tetragonal Ga$_{2}$Ag$_{2}$Y (I4/mmm) by r²SCAN => average volume per atom 20 A^3/atom
popovite (Cu$_{5}$O$_{10}$As$_{2}$) by r²SCAN => average volume per atom 12 A^3/atom
CsAuHg (Pmma) by r²SCAN => average volume per atom 37 A^3/atom
tetragonal OsOCl$_{4}$ (I4/m) by r2SCAN+rVV10 => average volume per atom 22 A^3/atom
tetragonal Ga$_{2}$Cu$_{2}$Ba (I4/mmm) by r²SCAN => average volume per atom 21 A^3/atom
cubic AlCa$_{3}$O (Pm$\bar{3}$m), +0.5% uniaxial deformation along [110] by AM05 (remark: doubtful: the k-mesh, or the interpolation on it, may be too coarse) => average volume per atom 22 A^3/atom
monoclinic ordered GaSe$_{0.5}$S$_{0.5}$ (C2/m) by SCAN+rVV10 => average volume per atom 23 A^3/atom
CsSrTaS4 (P21/m) by r2SCAN+rVV10 => average volume per atom 31 A^3/atom
rhombohedral Rh$_{9}$Y$_{2}$Sr (R$\bar{3}$m) by r²SCAN => average volume per atom 17 A^3/atom
Cd$_{x}$Mn$_{1-x}$Se (x = 0.5) (F$\bar{4}$3m), chemically disordered alloy by r2SCAN+rVV10 => average volume per atom 26 A^3/atom
tetragonal Pt$_{2}$IrLaSi (P4mm) by r²SCAN => average volume per atom 18 A^3/atom
ZrPtSn (F-43m), -1.5% uniaxial strain along [001] by BEEF-vdW => average volume per atom 22 A^3/atom
monoclinic GaCoTlF$_{6}$ (C2) by r2SCAN+U => average volume per atom 16 A^3/atom
tetragonal In$_{5}$RhYb (P4/mmm) by r²SCAN => average volume per atom 23 A^3/atom [experimental value: volume = 22.45 Å³/atom (diffraction)]
monoclinic ordered In$_{0.25}$Al$_{0.75}$Sb$_{0.5}$As$_{0.5}$ (Cm) by GGA-PBEsol => average volume per atom 27 A^3/atom
rhombohedral Se (R$\bar{3}$) by PBEsol+D3(BJ) => average volume per atom 23 A^3/atom [experimental value: volume = 27.51 Å³/atom (diffraction)]
K2BeGeTe4 (I-4) by DFT-LDA => average volume per atom 31 A^3/atom
monoclinic RhTeAt (C2/m) by r2SCAN+rVV10 => average volume per atom 29 A^3/atom
orthorhombic Co$_{5}$Ge$_{3}$ (Cmmm) by SevenNet-l3i5 (machine-learned potential) => average volume per atom 12 A^3/atom
tetragonal Ag$_{4}$Ti (I4/m) by GGA-PBEsol => average volume per atom 16 A^3/atom
tetragonal Pd$_{3}$Co$_{5}$ (P4/mmm) by r²SCAN => average volume per atom 13 A^3/atom
rhombohedral Sr$_{2}$TlKBr$_{6}$ (R3) by r2SCAN+rVV10 => average volume per atom 38 A^3/atom
cubic RuTiK$_{2}$O$_{6}$ (Fm$\bar{3}$m) by HSE => average volume per atom 11 A^3/atom
IrPtNiAl3 (P4mm) by GGA-PBEsol => average volume per atom 13 A^3/atom
orthorhombic SnPdS (Pca2$_{1}$) by r²SCAN => average volume per atom 20 A^3/atom
monoclinic ZrGa$_{3}$O$_{6}$ (Pc) by r²SCAN => average volume per atom 11 A^3/atom
rhombohedral Au$_{2}$AgTa (R3m) by r²SCAN => average volume per atom 18 A^3/atom
orthorhombic Ni$_{5}$V (Cmmm) by GGA-PBEsol => average volume per atom 11 A^3/atom
rhombohedral BiTlTeSe (R3m) by r2SCAN+rVV10 => average volume per atom 32 A^3/atom
rhombohedral ordered ScTe$_{0.5}$S$_{0.5}$ (R3m) by BEEF-vdW => average volume per atom 21 A^3/atom
anti-CdCl2-type Cs$_{2}$O by GGA-PBEsol => average volume per atom 34 A^3/atom [experimental value: volume = 33.10 Å³/atom (diffraction)]
monoclinic CuSnSrSe$_{3}$ (P2$_{1}$/m) by r²SCAN => average volume per atom 26 A^3/atom